First-principles data

| compound | symmetry | case | observed | functional | result |
|---|---|---|---|---|---|
| MgMo4Rh5 | P4/mmm | - | - | DFT (r2SCAN) | minimum molybdenum–rhodium bond distance d_min 2.66 angstrom; minimum magnesium–rhodium bond distance d_min 2.74 angstrom |
| D022 VNi3 | - | - | - | OFR2 | mean carrier speed at the Fermi energy 2.789 10⁵ m/s |
| SrPdZnGa | R3m | neutral Pd-on-Ga antisite, 32-atom cell | - | DFT (PBEsol) | DOS within ~0.4 eV of EF 0.474 states/eV per atom |
| SrPbO3 | C2/m | - | SrPbO3 (Pnma): formation enthalpy = -949.4 kJ/mol, or -1.968 eV/atom (powder, 298.15 K, isoperibol solution calorimetry in 6M HCl) | SevenNet-l3i5+D3(BJ) (machine-learned potential) | heat of formation -1.78 eV atom⁻¹ |